First-principles data

| formula | space group | system | theory | calculated bandgap energy [eV] | expt. |
|---|---|---|---|---|---|
| rhombohedral germanium telluride | - | - | HSE06 hybrid DFT | 0.7 | band gap = 0.6 eV (distorted rock salt) |
| Sc6As3TeSe2 | C2/m, No. 12 | - | r2SCAN meta-GGA | 0.0 | - |
| LiBiNiF6 | P42nm, No. 102 | - | HSE06 hybrid DFT | 5.8 | - |
| RaIrNiSe6 | P-6m2, No. 187 | - | rMS-RPBEl | 0.0 | - |
| magnesium tetrafluoroborate | C2/m, No. 12 | - | r²SCAN+rVV10 | 9.2 | - |
| InAlCl6 | C2 | +1.5% uniaxial strain along [100], other dimensions held | r²SCAN+D3(BJ) | 4.3 | - |
| Cu2In2S3Te | C2 | - | r²SCAN+SOC | 0.3 | - |
| Ti3InN | Pm-3m | -2.4% uniaxial strain along [001], other dimensions held | HSE06 hybrid DFT | 0.0 | - |